Measured properties

In the laboratory, ZnC4S4N2O8F12 (P21/c, 62 atoms per cell, 153 K, diffraction) shows a unit-cell volume of 831.2 Å³.
In the laboratory, H6C2SN4 (P-1, 52 atoms per cell, 100 K, diffraction) shows a unit-cell volume of 566.7 Å³.
According to lab measurements, BaC2 (tetragonal CaC2 type, I4/mmm, 6 atoms per cell) has a unit-cell volume of 135.7 Å³.
In the laboratory, SmAgSb2 (P4/nmm, Z = 2, polycrystal, quoted from Sologub et al.) shows a unit-cell volume of 196.2 Å³.
According to lab measurements, C3H2 (C2/c, 120 atoms per cell, 125 K, diffraction) has a unit-cell volume of 1138 Å³.
In the laboratory, SbCu3 (D0_3 (BiF3 type), Fm-3m, Z = 4) shows a unit-cell volume of 217.1 Å³.
In the laboratory, Nd2AlNO3 (I4mm, Z = 2, 295 K, synchrotron X-ray and neutron powder diffraction) shows a unit-cell volume of 172.1 Å³.
In the laboratory, Ni3Al (L12, Pm-3m, Z = 1) shows a unit-cell volume of 45.42 Å³.